First-principles data

When Ba2GeO4 (Pnma) is measured, the refractive index is 1.83 (orthorhombic, at 589 nm, least principal value). Within HSE06, orthorhombic Ba2GeO4 (space group Pnma) is found to have an optical dielectric constant of 2.92, a refraction index of 1.71, a refractive index anisotropy (Δn) of 0.022, an optical reflectivity at photon energies below E_g of 0.069 and an electronic polarizability α_e of 12.9 Å³ per formula unit. orthorhombic barium mercury sulfide BaHgS2 (space group Pmc21) was studied in HSE06, where its optical dielectric constant equals 5.76, its refraction index equals 2.40, its refractive index anisotropy (Δn) equals 0.048, its optical reflectivity at photon energies below E_g equals 0.169 and its electronic polarizability α_e equals 16.3 Å³ per formula unit. Within HSE06, Ba4TeSeS2 (space group P2/m) is found to have an optical dielectric constant of 4.68, a refraction index of 2.16, a refractive index anisotropy (Δn) of 0.009, an optical reflectivity at photon energies below E_g of 0.135 and an electronic polarizability α_e of 37.9 Å³ per formula unit. Within HSE06, monoclinic B2Ba2MnO6 (space group C2/m) is found to have an optical dielectric constant of 3.30, a refraction index of 1.82, a refractive index anisotropy (Δn) of 0.108, an optical reflectivity at photon energies below E_g of 0.084 and an electronic polarizability α_e of 14.8 Å³ per formula unit. rhombohedral La2O12Se3 (space group R-3c) was studied in r2SCAN, where its optical dielectric constant equals 2.42, its ionic part of the relative permittivity equals 4.14, its refraction index equals 1.56, its refractive index anisotropy (Δn) equals 0.020, its optical reflectivity at photon energies below E_g equals 0.047 and its electronic polarizability α_e equals 28.7 Å³ per formula unit. Within LDA, wolframite NiO4W is found to have an optical dielectric constant of 14.2. rhombohedral calcium palladium oxide Ca4PdO6 (space group R-3c) was studied in r2SCAN, where its optical dielectric constant equals 4.67, its ionic part of the relative permittivity equals 11.2, its refraction index equals 2.16, its refractive index anisotropy (Δn) equals 0.063, its optical reflectivity at photon energies below E_g equals 0.135 and its electronic polarizability α_e equals 18.3 Å³ per formula unit. Experiment gives Lu2O3 (Ia-3) an electronic permittivity of 4 and a refractive index of 1.93 (ceramic, at 532 nm). cubic Lu2O3 was studied in r2SCAN, where its optical dielectric constant equals 3.87, its ionic part of the relative permittivity equals 8.76, its refraction index equals 1.97, its refractive index anisotropy (Δn) equals 0.000, its optical reflectivity at photon energies below E_g equals 0.106 and its electronic polarizability α_e equals 8.11 Å³ per formula unit. Within HSE06, orthorhombic calcium silver bismuth sulfide Ca2AgBiS4 (space group Fmm2) is found to have an optical dielectric constant of 8.37, a refraction index of 2.89, a refractive index anisotropy (Δn) of 0.249, an optical reflectivity at photon energies below E_g of 0.236 and an electronic polarizability α_e of 31.3 Å³ per formula unit. Within HSE06, rhombohedral cadmium zinc selenide CdZn4Se5 (space group R3m) is found to have an optical dielectric constant of 6.10, a refraction index of 2.47, a refractive index anisotropy (Δn) of 0.014, an optical reflectivity at photon energies below E_g of 0.179 and an electronic polarizability α_e of 35.9 Å³ per formula unit. As measured, ClFSr (P4/nmm) has an electronic permittivity of 2.71 (in the basal plane) and a refractive index of 1.651 (tetragonal, at 589 nm, in the basal plane). PbFCl-type ClFSr was studied in HSE06, where its optical dielectric constant equals 2.72, its refraction index equals 1.65, its refractive index anisotropy (Δn) equals 0.019, its optical reflectivity at photon energies below E_g equals 0.060 and its electronic polarizability α_e equals 5.15 Å³ per formula unit. Within HSE06, KUO3 (space group Pm-3m) is found to have an optical dielectric constant of 4.12, a refraction index of 2.03, a refractive index anisotropy (Δn) of 0.000, an optical reflectivity at photon energies below E_g of 0.115 and an electronic polarizability α_e of 9.72 Å³ per formula unit. Within HSE06, rhombohedral cadmium bromide CdBr2 (space group R-3m) is found to have an optical dielectric constant of 3.77, a refraction index of 1.94, a refractive index anisotropy (Δn) of 0.151, an optical reflectivity at photon energies below E_g of 0.103 and an electronic polarizability α_e of 9.88 Å³ per formula unit. orthorhombic strontium iridium oxide SrIrO4 (space group Pbcm) was studied in HSE06, where its optical dielectric constant equals 8.97, its refraction index equals 2.99, its refractive index anisotropy (Δn) equals 0.637, its optical reflectivity at photon energies below E_g equals 0.249 and its electronic polarizability α_e equals 13.1 Å³ per formula unit. Within HSE06, AgIn2AsS2 (space group I-4m2) is found to have an optical dielectric constant of 7.56, a refraction index of 2.75, a refractive index anisotropy (Δn) of 0.104, an optical reflectivity at photon energies below E_g of 0.218 and an electronic polarizability α_e of 25.1 Å³ per formula unit. tetragonal Ba2Cu2LaO8Ta (space group P4/mmm) was studied in HSE06, where its optical dielectric constant equals 4.78, its refraction index equals 2.19, its refractive index anisotropy (Δn) equals 0.166, its optical reflectivity at photon energies below E_g equals 0.138 and its electronic polarizability α_e equals 25.3 Å³ per formula unit. triclinic sodium beryllium oxide Na6Be8O11 (space group P-1) was studied in HSE06, where its optical dielectric constant equals 2.44, its refraction index equals 1.56, its refractive index anisotropy (Δn) equals 0.047, its optical reflectivity at photon energies below E_g equals 0.048 and its electronic polarizability α_e equals 19.8 Å³ per formula unit. trigonal CaLiO4P (space group P31c) was studied in r2SCAN, where its optical dielectric constant equals 2.67, its refraction index equals 1.63, its refractive index anisotropy (Δn) equals 0.005, its optical reflectivity at photon energies below E_g equals 0.058, its electronic polarizability α_e equals 6.90 Å³ per formula unit and its highest longitudinal-optic (LO) polar mode frequency equals 1143 cm^-1. In experiments on O5SiSr3 (P4/ncc), the refractive index is 1.785 (at 589 nm, least principal value). Within r2SCAN, tetragonal O5SiSr3 (space group I4/mcm) is found to have an optical dielectric constant of 3.26, an ionic part of the relative permittivity of 15.6, a refraction index of 1.81, a refractive index anisotropy (Δn) of 0.002, an optical reflectivity at photon energies below E_g of 0.083 and an electronic polarizability α_e of 13.1 Å³ per formula unit. gammaII-Li2MnO4Si was studied in r2SCAN+U and HSE06, where its optical dielectric constant equals 2.82, its ionic part of the relative permittivity equals 3.61, its refraction index equals 1.68, its refractive index anisotropy (Δn) equals 0.045, its optical reflectivity at photon energies below E_g equals 0.064 and its electronic polarizability α_e equals 7.61 Å³ per formula unit. Within r2SCAN+U and HSE06, laihunite (Fe3O8Si2) is found to have an optical dielectric constant of 3.89, an ionic part of the relative permittivity of 6.99, a refraction index of 1.97, a refractive index anisotropy (Δn) of 0.038, an optical reflectivity at photon energies below E_g of 0.107 and an electronic polarizability α_e of 16.8 Å³ per formula unit. trigonal barium bismuth oxide BaBi2O6 (space group P-31m) was studied in r2SCAN, where its optical dielectric constant equals 3.98. Within HSE06, tetragonal Na2O12P4Sr (space group P4/nbm) is found to have an optical dielectric constant of 2.41, a refraction index of 1.55, a refractive index anisotropy (Δn) of 0.041, an optical reflectivity at photon energies below E_g of 0.047 and an electronic polarizability α_e of 18.5 Å³ per formula unit. Within r2SCAN, orthorhombic Al5P3S3 (space group Pmm2) is found to have an optical dielectric constant of 5.76, an ionic part of the relative permittivity of 2.58, a refraction index of 2.40, a refractive index anisotropy (Δn) of 0.050, an optical reflectivity at photon energies below E_g of 0.170 and an electronic polarizability α_e of 34.4 Å³ per formula unit. cubic TiMnPtAl intermetallic (space group F-43m) was studied in r2SCAN, where its optical dielectric constant equals 28.1, its ionic part of the relative permittivity equals 16.7, its refraction index equals 5.30, its refractive index anisotropy (Δn) equals 0.000, its optical reflectivity at photon energies below E_g equals 0.466 and its electronic polarizability α_e equals 11.7 Å³ per formula unit. rhombohedral potassium praseodymium oxide KPrO2 (space group R-3m) was studied in r2SCAN, where its optical dielectric constant equals 3.52, its ionic part of the relative permittivity equals 12.9, its refraction index equals 1.88, its refractive index anisotropy (Δn) equals 0.195, its optical reflectivity at photon energies below E_g equals 0.093 and its electronic polarizability α_e equals 7.92 Å³ per formula unit. monoclinic lanthanum yttrium nitride LaY3N4 (space group P2/c) was studied in r2SCAN (remark: has imaginary modes), where its optical dielectric constant equals 10.3, its refraction index equals 3.21, its refractive index anisotropy (Δn) equals 0.058, its optical reflectivity at photon energies below E_g equals 0.275, its electronic polarizability α_e equals 22.6 Å³ per formula unit and its highest longitudinal-optic (LO) polar mode frequency equals 552 cm^-1. Within r2SCAN+U and HSE06, rhombohedral MnO3S (space group R-3) is found to have an optical dielectric constant of 3.08, an ionic part of the relative permittivity of 5.39, a refraction index of 1.76, a refractive index anisotropy (Δn) of 0.007, an optical reflectivity at photon energies below E_g of 0.075 and an electronic polarizability α_e of 6.33 Å³ per formula unit. Within HSE06, natisite-type GeNa2O5Ti is found to have an optical dielectric constant of 3.00, a refraction index of 1.73, a refractive index anisotropy (Δn) of 0.124, an optical reflectivity at photon energies below E_g of 0.072 and an electronic polarizability α_e of 10.8 Å³ per formula unit. Cr2Ge3Mn3O12 garnet was studied in HSE06, where its optical dielectric constant equals 3.91, its refraction index equals 1.98, its refractive index anisotropy (Δn) equals 0.000, its optical reflectivity at photon energies below E_g equals 0.108 and its electronic polarizability α_e equals 25.7 Å³ per formula unit.